Calculated properties

[HSE] Ti2Pt2GeSi in R3m: formation energy = -1.08 eV atom⁻¹
[r²SCAN] Ga2AlP3 in Cm, Cm order with 44% unlike pairs: formation energy = -0.59 eV atom⁻¹
[r²SCAN] CaZn2N2 in P-3m1: formation energy = -0.53 eV atom⁻¹
[r²SCAN] triclinic Cd14O25B8 in P1, No. 1: formation energy = -1.81 eV atom⁻¹
[SevenNet-l3i5 (machine-learned potential)] tetragonal YNi2Ga4 intermetallic in I4/mmm, No. 139: formation energy = -0.42 eV atom⁻¹
[r²SCAN] tetragonal aluminum ruthenium oxide (AlRu2O6) in P42/mnm, No. 136: formation energy = -1.73 eV atom⁻¹
[r²SCAN+rVV10] triclinic C15H18N2O4S in P-1, No. 2: formation energy = -0.28 eV atom⁻¹
[OFR2] monoclinic chromium tantalum niobium boride (CrTa4NbB6) in P2/m, No. 10: formation energy = -0.52 eV atom⁻¹
[GGA-PBEsol] tetragonal nickel aluminum boride (NiAl2B2) in P4/mbm, No. 127: formation energy = -0.20 eV atom⁻¹
[r²SCAN+U] orthorhombic silver cobalt oxide (AgCo2O4) in Pbcm, No. 57: formation energy = -0.89 eV atom⁻¹
[r²SCAN] monoclinic MnFe2 intermetallic in C2/m, No. 12: formation energy = 0.10 eV atom⁻¹
[r²SCAN] Ta2PtSn3 in P-4m2: formation energy = 0.12 eV atom⁻¹
[r²SCAN+rVV10] W4MoSi10 in C2/m (remark: doubtful: it includes the strain energy of another functional's geometry): formation energy = -0.37 eV atom⁻¹
[r²SCAN] orthorhombic Mg5Au6In intermetallic in Immm, No. 71: formation energy = -0.55 eV atom⁻¹
[r²SCAN+U] tetragonal barium thorium molybdenum oxide (Ba2ThMoO6) in I4/m, No. 87: formation energy = -3.15 eV atom⁻¹
[r²SCAN+rVV10] Cs5CuPoO2 in P4/mmm: formation energy = -1.19 eV atom⁻¹
[PET-MAD-S 1.6 (machine-learned potential)] KRb2Cu3P2 in R-3m: formation energy = -0.38 eV atom⁻¹
[RPA] orthorhombic Pd2Ga intermetallic in Pnma, No. 62, on the r2SCAN structure: formation energy = -0.69 eV atom⁻¹ [lab value: formation enthalpy -193.2 kJ/mol (powder, direct synthesis calorimetry)]
[vdW-DF2] L12-ordered IrMn3: formation energy = -0.21 eV atom⁻¹
[r²SCAN+rVV10] KNaHfTe3 in C2/m: formation energy = -1.14 eV atom⁻¹
[optB88-vdW] Na2CdSnS4 in I-4: formation energy = -0.91 eV atom⁻¹
[rev-vdW-DF2] ε-TeI4: formation energy = -0.10 eV atom⁻¹ [lab value: TeI4 (phase not stated): formation enthalpy -35.9 kJ/mol (298.15 K, heat of solution)]
[r²SCAN+rVV10] monoclinic Cs12O3Te2 in P21/m, No. 11: formation energy = -1.10 eV atom⁻¹
[r²SCAN] orthorhombic copper antimonide (Cu3Sb) in Cmcm, No. 63: formation energy = 0.09 eV atom⁻¹ [lab value: Cu3Sb (phase not stated): formation enthalpy -2.5 kcal/mol, or -0.0271 eV/atom (298 K)]